| composition | unit cell volume [Å³], lab-measured |
|---|---|
| LaCrS2O (Pnma, 20 atoms per cell, diffraction) | 348 |